First-principles data

Formula & Symmetry & Case & observed & Functional & Average volume per atom [A^3/atom] \\
\hline
C15H15N3O5S & #2 & - & - & r²SCAN+rVV10 & 9.4 \\
MnCrO4 & #14 & - & MnCrO4 (Cmcm): volume 12.84 Å³/atom (298 K, diffraction) & r²SCAN+U & 12.5 \\
GdIr2Si2 & #139 & (001)-plane biaxial strain: +1% & - & DFT-r2SCAN & 16.8 \\
TiMoRe2 & #123 & - & - & DFT-r2SCAN & 15.1 \\
BaPdZn3 & #221 & external pressure of 4 GPa & - & DFT-HSE06 & 22.5 \\
Ca3In2 & C2/c & - & - & DFT-r2SCAN & 31.2 \\
Sc4Pt2Zn5 & #10 & - & - & DFT-r2SCAN & 18.2 \\
MgLaZn2In & #22 & - & - & DFT-HSE06 & 22.9 \\
Zr5FeZn2 & #55 & - & - & DFT-r2SCAN & 19.5 \\
PbCdSn2Sb4 & #82 & (001)-plane biaxial strain: +0.8% & - & DFT-PBEsol & 37.3 \\
CuNiTeO6 & #102 & - & - & r²SCAN+U & 10.2 \\
In4Bi & #164 & - & - & DFT-PBEsol & 27.0 \\
Cd5Zn2Se2Te5 & #160 & - & - & SevenNet-l3i5+D3(BJ) (machine-learned potential) & 31.1 \\
K4Ti7O14 & P21 & - & - & DFT-r2SCAN & 13.7 \\
La3NiPt2In3 & #189 & - & - & DFT-r2SCAN & 23.5 \\
GeTe & #194 & - & GeTe (Fm-3m): volume 27.27 Å³/atom (diffraction) & PET-MAD-S 1.6 (machine-learned potential) & 27.0 \\